DFT results

formula	symmetry	system	theory	remark	result	experiment
Rh$_{3}$Ni$_{3}$MgP$_{4}$(10-11) surface	P-6m2	-	DFT (r2SCAN)	-	r2SCAN E$_{ads}$(CH$_{4}$, molecular) -0.22 eV	-
GaCdBa	P6$_{3}$/mmc	on the lattice of BaCdSn	PET-OMAD-S (machine-learned potential)	-	min. optical phonon freq. at Γ (imag. as negative) 29.36 cm^-1	-
CaSc	P4/nmm	-	DFT (r2SCAN)	-	V$_{zz}$(Ca) -0.96 ×10²¹ V/m²; asymmetry parameter of the electric field gradient at Ca 0.00; size of the Ca NMR quadrupolar coupling C$_{Q}$ 0.947 MHz; highest Ca NQR frequency 0.203 MHz; V$_{zz}$(Sc) 1.77 ×10²¹ V/m²; asymmetry parameter of the electric field gradient at Sc 0.00	-
Ga$_{4}$PdRh$_{2}$Sr	R-3m	-	DFT (r2SCAN)	-	first-neighbor distance r(Rh–Ga) 2.54 angstrom; first-neighbor distance r(Pd–Ga) 2.60 angstrom; first-neighbor distance r(Sr–Ga) 3.20 angstrom	-
Eu3Pt2	R-3	-	r2SCAN+U	-	Weiss temperature 82 K	-
V2Fe3Zn	P4/mmm	-	DFT (r2SCAN)	-	vanadium 3d density of states at the Fermi energy per eV per vanadium atom 0.49; iron 3d density of states at the Fermi energy per eV per iron atom 0.80; zinc 3d density of states at the Fermi energy per eV per zinc atom 0.019	-
BaAu6Sb2	P4/mmm	-	DFT (r2SCAN)	-	average volume of barium atoms by Bader partitioning 28.6 Å^3; average volume of gold atoms by Bader partitioning 21.1 Å^3; average volume of antimony atoms by Bader partitioning 27.6 Å^3	-
Lu$_{3}$Ga on top of a-Al$_{2}$O$_{3}$	-	-	DFT (r2SCAN)	a learned potential made the glass; this method failed a lab check: effective work function on HfO₂	effective work function of the metal on the dielectric 3.413 eV	-
1L SnSe$_{2}$ contacted by Ti$_{2}$CCl$_{2}$	-	-	r2SCAN+rVV10	-	unrelaxed interfacial cleavage energy 0.234 J/m²; interlayer spacing at the contact 3.42 angstrom; work function Φ of the contact 4.63 eV; change in vacuum level upon adsorption of the 2D material 0.627 eV	-
Ga$_{2}$ZnGeN$_{4}$	I-42m	-	hybrid DFT (HSE06)	-	calculated bandgap energy 3.00 eV	Ga2ZnGeN4 (alloy, P63mc): band gap 3.02 eV
WInLaO$_{6}$	P-31c	-	DFT (r2SCAN)	-	average volume per atom 14.3 Å^3/atom	-
Y4Rh4Pb3Si	I4mm	-	r2SCAN+SOC	-	density of states within about 0.4 eV of the Fermi energy 0.668 states/eV per atom; ΔH$_{mix}$ relative to YRhSi (P4/nmm) and YRhPb (P4/nmm) 38.69 meV atom⁻¹	-